Calculated properties

Formula  Space group  lab value  Theory  Result
(0001)-oriented Y₂Ni₂Se surface  R3̄m  -  r2SCAN  surface energy σ 1.06 J/m2
RuB2-type OsB₂  -  volume 9.18 Å³/atom (diffraction)  PBEsol  V/N 9.1 Å^3/atom
Sc8Co2Ru  C2/m  -  r2SCAN  reflectivity (450 nm) 52 %; reflectivity (550 nm) 51 %; reflectivity (633 nm) 49 %; reflectivity (650 nm) 49 %
Ta₆CrAl  Pm3̄  -  r2SCAN  mean Bader basin volume V_Bader of Ta 18.2 Å3; mean Bader basin volume V_Bader of Cr 14.5 Å3; mean Bader basin volume V_Bader of Al 14.0 Å3